First-principles data

Within r2SCAN, rhombohedral ErOF is found to have an avg. Bader vol. (Er) of 12.2 Å³, an avg. Bader vol. (O) of 13.5 Å³ and an avg. Bader vol. (F) of 12.0 Å³.

Within r2SCAN, monoclinic SrIn2(P2O7)2 (C2/c) is found to have an incompressibility of 85 GPa.

monoclinic RhPt3Sb4 (P2/m) was studied in r2SCAN, where its reflectivity at 450 nm equals 55 %, its reflectivity at 550 nm equals 62 %, its reflectivity at 633 nm equals 67 % and its reflectivity at 650 nm equals 68 %.

Nb4AlN3 (P63/mmc) was studied in PBEsol, where its ΔHf equals -1.01 eV/atom.

hexagonal GdRu3B2 (P6/mmm) was studied in r2SCAN, where its volume per atom equals 13.2 Å³ per atom. When it is measured, the volume is 13.17 Å³/atom (diffraction).

Fe on Sn's site in Zn2Sn2As3P (C2) was studied in r²SCAN+rVV10 with HSE06 band edges, where its N_unpaired (q = 0) equals 4 and its N_unpaired (q = -1) equals 5.

Within r²SCAN+rVV10, the 2D heterostructure GaSe/PtO2 is found to have an adhesion energy of 14.97 meV/Å², a d_int of 3.056 angstrom and an interface dipole barrier of -0.158 eV.

Im-3m Fe(110) on Cmcm Y3Ge4(001) was studied in r²SCAN+rVV10, where its W_sep equals 2.86 J/m², its closest atomic contact across the interface equals 2.34 angstrom and its contact potential difference Φ(Fe) − Φ(Y3Ge4) equals 1.95 eV.

Within DD-RSH-CAM, tetragonal BeZnGe2As4 (I-4) (+4.5% shear deformation between [100] and [001]) is found to have a calculated band gap of 0.99 eV.

Fm-3m Xe(110) on C2/c Lu2SiO5(10-1) was studied in r²SCAN+rVV10, where its W_sep equals 0.143 J/m², its closest atomic contact across the interface equals 3.48 angstrom and its potential step due to the interface dipole equals -0.321 eV.

R-3m PtCoO2(11-20) on Pa-3 PdSb2(100) was studied in r²SCAN+rVV10, where its W_sep equals 1.47 J/m², its closest atomic contact across the interface equals 2.27 angstrom and its contact potential difference Φ(PtCoO2) − Φ(PdSb2) equals 0.16 eV.

orthorhombic NbW3S8 (Pmm2) was studied in r²SCAN+rVV10, where its Nb 4d orbital occupancy per atom equals 4.1, its W 5d orbital occupancy per atom equals 4.9, its S 3p orbital occupancy per atom equals 4.3 and its centre of gravity of the occupied S 3p states with respect to the Fermi energy equals -3.57 eV.

Sr2Pd3Ga4Al (P-4m2) was studied in r2SCAN, where its interband ε2 at 0.5 eV equals 89, its interband ε2 at 0.75 eV equals 43, its interband ε2 at 1 eV equals 35, its interband ε2 at 1.25 eV equals 23, its interband ε2 at 1.5 eV equals 19 and its interband ε2 at 2 eV equals 9.2.

Within r²SCAN+rVV10, tetragonal NH4OCN (P4/nmm) is found to have an E above hull of 50 meV atom⁻¹, a cohesion energy of 4.21 eV/atom and a calculated density of 1.45 g/cm³. Experimentally, it has a density of 1.342 g/cm³ (293 K).

A hafnium vacancy (VHf) in orthorhombic Hf3O3N2 (Cmcm) (Wyckoff position 4c at (0, 0.19, 0.25)) was studied in r²SCAN with HSE06 band edges, where its emission linewidth at 300 K for hole capture by the -1 charge state equals 0.74 eV.

Within r²SCAN + spin-orbit coupling, LaCo5Ga7 (Imm2) is found to have a magnetocrystalline anisotropy K of 0.22 MJ/m³, an E_MCA of 0.051 meV per magnetic atom, a μ₀H_K of 1.2 T, a magnetic hardness parameter of 1.13, a BH_max limit of 42 kJ/m³ and a spin-only magnetisation of 0.46 T.